crystal & symmetry & system & method & result & experiment \\
\hline
orthorhombic dichromium boride & - & - & hybrid DFT (HSE06) & calculated band gap 0.0 eV & band gap 0 eV (a metal, no gap) \\
ScHfRhGa & P4mm & - & DFT (r2SCAN) & interband ε2 (0.5 eV) 34; interband ε2 (0.75 eV) 31; interband ε2 (1 eV) 28; interband ε2 (1.25 eV) 30; interband ε2 (1.5 eV) 29; interband ε2 (2 eV) 18 & - \\
AsInPbCl6 & P312 & - & DFT (r2SCAN) & volume 32 Å³/atom & - \\
LiSr4CeCd4As7 & P6_3/mmc & - & DFT (r2SCAN) & calculated least direct gap 0.20 eV & - \\
LaMoN3 & R3c & - & DFT (r2SCAN) & electronic permittivity 11.8; ionic permittivity 55.1; refractive index 3.43; birefringence 0.600; reflectance below the gap 0.301; electronic polarisability 12.3 Å³ per formula unit & - \\
Rb2ZrTeS2 & Cmcm & - & r2SCAN+rVV10 & electron effective mass 0.80 m_e & - \\
Sr2Nb5O9 & P4/mmm & neutral O vacancy defect & DFT (r2SCAN) & change of the net moment by a vacancy 0.00 μB & - \\
famatinite Cu3SbS4 & - & +2% [100] uniaxial strain, lateral dimensions fixed & DFT (PBEsol) & lowest optical phonon at the zone centre (negative if imaginary) 76.20 cm⁻¹ & - \\
HfVO4 & C2/m & - & r2SCAN+U & other spins edge below the valence band top 1.92 eV; other spins edge above the conduction band bottom 0.67 eV & - \\
NaHg2InBr4 & P1 & - & r2SCAN+rVV10 & electron mass (at 11° from [101]) 0.71 m_e; electron mass (at 11° from [10−1]) 0.86 m_e; electron mass (at 6° from b) 4.6 m_e & - \\
Cu2NiCl6 & C2/m & - & r2SCAN+U & bulk modulus 24 GPa & - \\
alpha-Zr5Si4 & - & - & DFT (r2SCAN) & formation energy -1.0 eV/atom & formation enthalpy -195.3 kcal/mol (298 K) \\